DFT results

- Na3Y2ScTe6 (C2/m): r2SCAN+rVV10 volume 30.2 Å³ per atom
- Pb3GeO5 (P-43m): AM05 volume 17.2 Å³ per atom [measured: Pb3GeO5 (P21): volume 16.69 Å³/atom (diffraction)]
- InCdBiBr4Cl2 (C2): PET-OMAD-S (machine-learned potential) volume 33.5 Å³ per atom
- PdLiIn2 (Fm-3m): LDA volume 16.7 Å³ per atom
- HfMo2O8 (C2/c): r2SCAN+rVV10 volume 11.4 Å³ per atom
- Ta5C3 (P2/m): r2SCAN volume 13.2 Å³ per atom
- ordered PbZr0.4Ti0.6O3 (Pmm2): r2SCAN volume 13.7 Å³ per atom
- Tl3PS4 (Pnma): r2SCAN+D4 volume 27.3 Å³ per atom [measured: volume 26.53 Å³/atom (diffraction)]